[r²SCAN] trigonal CaTl4O2 in P-3m1: density = 9.23 g/cm³, cohesive energy = 3.48 eV/atom, states at Fermi level = 0.258 per eV per atom
[r²SCAN] Mo2CSi in P-6m2: bulk modulus = 269 GPa
[r²SCAN] trigonal TlZrTe2 in P3m1: net moment = 0.00 μB per atom
[r²SCAN] orthorhombic Ta2Ni2H3 in Pmc2_1: net moment = 0.00 μB per atom
[PET-MAD-S 1.6+D3(BJ) (machine-learned potential)] monoclinic Ga6TeSe3S2 in Cm, atomically thin sheet, layer count 1: cleavage energy = 0.30 J/m²
[GGA-PBE] rhombohedral CsPt2Sn in R-3m: density = 8.54 g/cm³, energy above competing phases = -5 meV/atom, cohesive energy = 4.07 eV/atom, states at Fermi level = 0.34 per eV per atom
[GGA-PBEsol] hexagonal SrTaN2 in P6_3/mmc: logarithmic mean energy of the phonons that couple = 23.9 meV, London penetration depth without defects = 52 nm, coherence length without defects = 50 nm, spread of the superconducting gap over the Fermi surface = 20 %, product of λ and the phonons' mean square energy = 1121 meV²
[r2SCAN+rVV10] trigonal Cd2P2Se6 in P-31c: energy given off on taking up O2 = 5.74 eV per molecule, mass that the first step takes up as O2 = 12.6 %
[GGA-PBE] zinc-blende HgSe: volume = 30.7 Å³ per atom [measured: volume 27.98 Å³/atom (diffraction)]
[GGA-PBE] orthorhombic MnB in Pnma: net moment = 0.89 μB per atom [measured: MnB (orthorhombic FeB-type, Pnma): saturation moment per atom 0.915 μB (ceramic, 5 K, SQUID magnetic hysteresis)]
[r2SCAN+rVV10] rock-salt CaS in Fm-3m: volume = 22.8 Å³ per atom [measured: volume 23.03 Å³/atom (diffraction)]
[revTPSS] Al3NAs2 in I-4m2, (100) surface, 9.4 Å film (remark: doubtful: it includes the strain energy of another functional's geometry): surface energy = 0.63 J/m²
[GGA-PBEsol] orthorhombic Mg2H3F in Imma: mean distance from H to its 3 nearest neighbours = 1.949 Å
[GGA-PBEsol] cubic K3Bi in Fm-3m: volume = 39.0 Å³ per atom [measured: K3Bi (P63/mmc): volume 45.17 Å³/atom (diffraction)]
[r2SCAN+rVV10] NaIrS2 in P-3m1: volume = 17.6 Å³ per atom
[PET-OMat-S (machine-learned potential)] In2AlP2As in I-4m2: energy of formation = -0.34 eV per atom
[r²SCAN] cubic Sc3ZnC in Pm-3m: density of states within about 0.2 eV of the Fermi level = 1.176 states/eV per atom
[GGA-PBE] monoclinic KMn2O4 in P2_1/m: largest atomic moment = 2.12 μB, magnetisation = 0.64 T, size of the spin polarisation at Fermi level = 100 %, lead of parallel spins over the best other order = 4 meV per magnetic atom
[r2SCAN+U] monoclinic FeCl2 in C2/m: calculated least direct gap = 2.70 eV
[HSE] Hf2N2Se in P63/mmc: energy of formation = -1.79 eV per atom
[VASP (PBEsol)] SnSe, doped with 10^20.1 cm⁻³ K, grown at 400 °C with anion share 1 and 10^−2.5 bar of hydrogen, annealed at 275 °C: log10 of the holes per cm³ = 20.14, log10 of the compensating charge per cm³ = 13.12
[r2SCAN+rVV10] monoclinic Rb2NaGdCl6 in P2_1/c: volume = 29.2 Å³ per atom
[r2SCAN+D4] monoclinic AgScTh2Se6 in P2_1/c: density = 7.32 g/cm³, energy above competing phases = 16 meV/atom
[r2SCAN+U fit to orders, Monte Carlo] tetragonal RbKFe2F6 in I422, transition: Néel: Néel temperature by the fit to orders = 94 K
[PET-MAD-S 1.6 (machine-learned potential)] trigonal Nb4Al2CN in P-3m1: lowest optical phonon at the zone centre (negative if imaginary) = 84.61 cm⁻¹
[LDA] tetragonal Pt3CuAl8 in I4/mmm: net moment = 0.00 μB per atom
[r²SCAN] orthorhombic Mg2RuH4 in Cmcm: energy of formation = -0.40 eV per atom
[a test of r2SCAN+U's magnetic order (no splitting calculated)] monoclinic Sr2Co2O5 in Pm: mean altermagnetic splitting in HSE06 = 0.000 eV
[G0W0 with spin-orbit coupling] AgScS2 in Fd-3m: calculated band gap = 2.66 eV
[r²SCAN] MgAu in P4/nmm, on the lattice of TiAu: resistivity times mean free path, ρλ (in the basal plane) = 8.594 10⁻¹⁶ Ω m², resistivity times mean free path, ρλ (along c) = 10.68 10⁻¹⁶ Ω m²
[r2SCAN+rVV10] trigonal Si4C12ClF15 in P3: density = 2.20 g/cm³
[r²SCAN] tetragonal SiO2 in I-42d: density = 2.99 g/cm³, energy above competing phases = 94 meV/atom, cohesive energy = 6.38 eV/atom [measured: SiO2 (amorphous, fused quartz glass): density 2.2 g/cm³ (293 K); SiO2 (phase not stated): cohesive energy 424 kcal/mol]